First-principles data

r²SCAN run on TiV2MoO6 in R3, +1.2% biaxial strain in the (11-20) plane (remark: doubtful) finished: c = 14.47 angstrom, density = 5.394 g/cm³, mean nearest-neighbour distance = 1.984 angstrom, minimum first-shell distance around Ti = 1.923 angstrom, largest Ti–ligand distance in the first coordination shell = 2.084 angstrom, εzz (z normal to the (11-20) plane) = -1.405 %
the study of a defect (r2SCAN, along one configuration coordinate) run on monoclinic CuNbO3 in C2/m, no. 12, substitutional tungsten on the copper site finished: full width at half maximum of the defect emission at 300 K = 0.43 eV, total Huang-Rhys (HR) factor of the defect centre = 18.8
r²SCAN run on tetragonal LiMgPb2 in P4/mmm, no. 123 finished: formation energy per atom = -0.21 eV/atom
r2SCAN+rVV10 run on rhombohedral Cs3Cu3As2 in R-3m, no. 166 finished: mn* parallel to the (001) plane = 0.64 m_0, effective electron mass in the c direction = 0.63 m_0
r²SCAN run on TiTe in P63/mmc finished: unscreened plasma energy of the conduction electrons = 1.59 eV, lowest bulk plasmon energy = 17.76 eV, total solar absorptance of an opaque surface = 60 %, T_vis of a 10 nm film = 47 %, average interband dielectric loss factor ε″ over the 800–2500 nm band = 20
r²SCAN run on rhombohedral BaMgAu4In2 in R-3m, no. 166 (remark: metallic, and in good metals electrons carry most of the heat) finished: bulk-to-shear modulus ratio = 3.20, longitudinal wave velocity = 2.89 km s⁻¹, sound velocity vT (shear mode) = 1.36 km s⁻¹, average elastic wave velocity vm = 1.53 km s⁻¹, θD = 159 K, minimum lattice thermal conductivity = 0.38 W/(m·K)
r2SCAN shifted to the HSE06 gap run on orthorhombic KVO2(SO4) in P2_12_12_1, no. 19 finished: refractive index along the a axis at 589 nm = 1.91, nb(589 nm) = 1.92, refractive index along the c axis at 589 nm = 1.82
r²SCAN run on Ir2ZnSi in P4/mmm finished: reflectivity (450 nm) = 42 %, reflectivity (550 nm) = 47 %, reflectivity (633 nm) = 46 %, reflectivity (650 nm) = 46 %
GGA-PBEsol run on cubic CrIrGa2 in Fm-3m, no. 225 finished: lowest optical-branch frequency at the BZ center (negative for an imaginary mode) = 137.3 1/cm
r2SCAN+rVV10 shifted to the HSE06 gap run on triclinic C16H15N3O2S in P-1, no. 2 finished: refractive index n (λ → ∞) = 1.93, high-frequency dielectric constant = 3.73, refractive index n (λ = 589 nm) = 2.10, long-wavelength Δn = 0.714, birefringence value (Δn) at λ = 589 nm = 1.032, lowest photon energy with direct absorption coefficient α_dir ≥ 1 μm⁻¹ = 2.87 eV
HSE run on Pb5Mg2Se2Te5 in R3m, +1% biaxial strain in the (0001) plane finished: calculated band-gap energy = 0.93 eV
SCAN0 run on CdZnSSe in P3m1, -2.4% biaxial strain in the (0001) plane, other dimensions held finished: calculated minimum vertical band gap = 3.213 eV; vs measured: Cd0.5Zn0.5S0.5Se0.5 (wurtzite, P63mc): band gap 2.45 eV (film, 300 K, optical transmission)
r2SCAN-L run on orthorhombic Ca2PdAuP2 in Amm2, no. 38 finished: cell volume per atom = 20.4 Å^3/atom
r²SCAN run on cubic HfTiRuRh in F-43m, no. 216 finished: reflectivity (450 nm) = 46 %, reflectivity (550 nm) = 44 %, reflectivity (633 nm) = 46 %, reflectivity (650 nm) = 48 %
r²SCAN run on (112) tetragonal ScZr2Al surface in I4/mmm, no. 139 finished: specific surface energy = 1.55 J/m²
r²SCAN run on trigonal BaGeV2O8 in P-3, no. 147 finished: vibrational Helmholtz energy A_vib at 50 K = 74 meV atom⁻¹, vibrational Helmholtz energy A_vib at 100 K = 72 meV atom⁻¹, vibrational Helmholtz energy A_vib at 200 K = 62 meV atom⁻¹, vibrational Helmholtz energy A_vib at 298 K = 45 meV atom⁻¹, vibrational Helmholtz energy A_vib at 600 K = -43 meV atom⁻¹, vibrational Helmholtz energy A_vib at 1000 K = -213 meV atom⁻¹